First-principles data

| crystal | space group | measured | theory | isochoric heat capacity (50 K) [J/(mol K)] | isochoric heat capacity (100 K) [J/(mol K)] | isochoric heat capacity (200 K) [J/(mol K)] | isochoric heat capacity (298 K) [J/(mol K)] | isochoric heat capacity (600 K) [J/(mol K)] | isochoric heat capacity (1000 K) [J/(mol K)] |
|---|---|---|---|---|---|---|---|---|---|
| normal spinel MnGa$_2$O$_4$ | - | - | r²SCAN+U | 13.3 | 47.6 | 103.6 | 133.7 | 162.4 | 170.1 |
| Ba$_2$HfMoO$_6$ | I4/mmm | - | r²SCAN+U | 43 | 104 | 174 | 205 | 236 | 244 |
| CrF$_3$ | R$\bar{3}$c | heat capacity = 78.7 J/(mol K) (298 K) | r²SCAN+U | 8.8 | 30.8 | 62.8 | 78.8 | 93.6 | 97.6 |
| cubic Li$_3$Bi | Fm$\bar{3}$m | - | DFT-r2SCAN | 26.0 | 50.8 | 79.6 | 89.6 | 97.2 | 98.8 |
| Ag$_6$PdF$_{12}$ | R$\bar{3}$ | - | DFT-r2SCAN | 154 | 283 | 393 | 431 | 462 | 469 |
| Y$_3$CuSiSe$_7$ | P6$_3$ | - | DFT-r2SCAN | 103 | 202 | 263 | 281 | 294 | 298 |
| GaAl7N8 | Cm | - | DFT-r2SCAN | 10 | 51 | 160 | 243 | 347 | 379 |
| tetragonal Tm$_2$Ge$_2$O$_7$ | - | heat capacity = 235.1 J/(mol K) (polycrystal, 298 K, DSC at 350-1000 K) | DFT-r2SCAN | 35 | 92 | 165 | 205 | 251 | 265 |
| CaAl2O4 | P63 | CaAl2O4 (P21/c): heat capacity = 120.6 J/(mol K) (298 K) | DFT-r2SCAN | 14.7 | 44.8 | 90.3 | 119.7 | 155.4 | 167.3 |
| PbSb2O6-type CaSb$_2$O$_6$ | - | - | DFT-r2SCAN | 21.6 | 61.2 | 126.0 | 163.8 | 205.2 | 216.9 |
| Cs$_2$Ag$_2$ZrTe$_4$ | C222 | - | r²SCAN+rVV10 | 135.0 | 188.1 | 213.3 | 219.6 | 223.2 | 224.1 |
| L12 FePd$_3$ | - | - | DFT-r2SCAN | 31.2 | 68.8 | 90.0 | 95.2 | 98.8 | 99.2 |
| Ba$_3$In$_2$As$_4$ | C2/c | - | r²SCAN+rVV10 | 109.8 | 177.3 | 210.6 | 217.8 | 223.2 | 224.1 |
| Mg$_3$Cr$_2$Si$_3$O$_{12}$ garnet | - | - | r²SCAN+U | 28 | 110 | 252 | 336 | 442 | 476 |
| Nd2(SO4)3 | C2/c | heat capacity = 272.6 J/(mol K) (298.15 K) | DFT-r2SCAN | 63 | 138 | 221 | 275 | 362 | 398 |
| Gd$_3$AuO$_6$ | P$\bar{1}$ | - | DFT-r2SCAN | 44 | 97 | 168 | 203 | 236 | 244 |
| cubic CuIr$_2$S$_4$ | - | - | DFT-r2SCAN | 35.7 | 81.9 | 135.8 | 154.7 | 169.4 | 172.9 |
| YCuW2O8 | P2/c, No. 13 | - | DFT-r2SCAN | 48 | 106 | 184 | 227 | 275 | 290 |
| ZnGaSnSb$_3$ | Imm2 | - | r²SCAN+rVV10 | 61.2 | 108.6 | 136.8 | 143.4 | 148.2 | 149.4 |
| YWN3 | P21/m | - | DFT-r2SCAN | 16.5 | 40.0 | 72.5 | 91.0 | 113.0 | 120.0 |
| Si$_2$BAs | I$\bar{4}$2d | - | DFT-r2SCAN | 8.0 | 27.2 | 57.2 | 74.0 | 91.6 | 96.8 |
| LaHBr$_2$ | P6$_3$/mmc | - | r²SCAN+rVV10 | 34.8 | 59.2 | 72.0 | 78.8 | 90.8 | 96.0 |
| SrCrVO5 | C2/c | - | r²SCAN+U | 21.6 | 62.4 | 119.2 | 148.8 | 182.4 | 192.8 |
| W3MoS8 | P-6m2 | - | r²SCAN+rVV10 | 36 | 103 | 208 | 251 | 286 | 294 |